Simulation summary

Crystal	Symmetry	Functional	Remark	Result	experimental value
CuAl2-type Zr₂Ni	-	RPBE	-	vL 4.39 km/s; vT 1.58 km/s; θ_Debye 195 K	longitudinal speed of sound 4.3 km/s (tetragonal CuAl2-type, 300 K, ultrasonic sound velocity), transverse speed of sound 1.801 km/s (tetragonal CuAl2-type, 300 K, ultrasonic sound velocity), Debye temperature 240 K (polycrystal, calorimetric, relaxation calorimetry)
amorphous SiBAlON (20.4 at.% Si, 15.4 at.% B, 5.8 at.% Al, 30.4 at.% O and 28.1 at.% N)	-	r2SCAN+rVV10	a learned potential made the glass	vL 7.69 km/s; transverse sound velocity vt 4.42 km/s	-
Th3P4-type La₃Te₄	-	r2SCAN	-	vL 3.51 km/s; vT 1.79 km/s; θ_Debye 187 K	Debye temperature 205 K (calorimetric, low-temperature heat capacity)
YNiSi₃	Cmmm, orthorhombic	revPBE	-	vL 7.00 km/s; vT 4.23 km/s; θ_Debye 544 K	Debye temperature 466 K (orthorhombic Cmmm, single crystal, calorimetric, thermal relaxation calorimetry)
amorphous silicon boron phosphorus oxide (Si₀.₅B₀.₄P₀.₁O₁.₈₅)	-	r2SCAN+rVV10	a learned potential made the glass	vL 5.27 km/s; transverse sound velocity vt 3.12 km/s	-
scheelite-type SrMoO₄	-	PBE+U	-	vL 4.80 km/s; vT 2.61 km/s; θ_Debye 349 K	longitudinal speed of sound 5.079 km/s (Hill average from single-crystal elastic constants, ultrasonic pulse), transverse speed of sound 2.712 km/s (Hill average from single-crystal elastic constants, ultrasonic pulse), Debye temperature 373 K (calorimetric, relaxation calorimetry)
LiCa₃OsO₆	R3̄c, rhombohedral	revPBE	-	vL 5.65 km/s; vT 3.19 km/s; θ_Debye 450 K	-
B33 ZrNi	Cmcm, orthorhombic	LDA	-	vL 5.20 km/s; vT 2.21 km/s; θ_Debye 291 K	Debye temperature 270 K (CrB type)
amorphous silicon boron sodium aluminum oxide (Si₀.₅B₀.₂₂Na₀.₁₈Al₀.₁O₁.₅₇)	-	r2SCAN+rVV10	a learned potential made the glass	vL 5.04 km/s; transverse sound velocity vt 2.96 km/s	-
amorphous SiAlMgBON (25.3 at.% Si, 6.2 at.% Al, 5.4 at.% Mg, 4.6 at.% B, 31.6 at.% O and 26.9 at.% N)	-	r2SCAN+rVV10	a learned potential made the glass	vL 8.06 km/s; transverse sound velocity vt 4.66 km/s	-
amorphous AlSiBON (27.8 at.% Al, 8.1 at.% Si, 6.8 at.% B, 35.5 at.% O and 21.8 at.% N)	-	r2SCAN+rVV10	a learned potential made the glass	vL 8.48 km/s; transverse sound velocity vt 4.75 km/s	-
YNi₂B₂C	I4/mmm, tetragonal	revPBE+D3	-	vL 6.92 km/s; vT 3.56 km/s; θ_Debye 536 K	Debye temperature 525 K (body-centred tetragonal borocarbide, single crystal, from elastic constants, resonant ultrasound spectroscopy)
amorphous SiAlBON (26.8 at.% Si, 12.4 at.% Al, 2.1 at.% B, 25.9 at.% O and 32.9 at.% N)	-	r2SCAN+rVV10	a learned potential made the glass	vL 8.86 km/s; transverse sound velocity vt 5.04 km/s	-
orthopyroxene-type MnGeO₃	-	PBE+U	-	vL 5.47 km/s; vT 2.96 km/s; θ_Debye 419 K	Debye temperature 230 K (orthopyroxene (enstatite type), calorimetric, from heat capacity between 15.6 and 29 K); MnGeO3 (ilmenite structure, R-3): longitudinal speed of sound 6.96 km/s (polycrystal), transverse speed of sound 3.61 km/s (polycrystal)
amorphous BAlSiON (20 at.% B, 12.2 at.% Al, 11.3 at.% Si, 28.3 at.% O and 28.3 at.% N)	-	r2SCAN+rVV10	a learned potential made the glass	vL 7.78 km/s; transverse sound velocity vt 4.35 km/s	-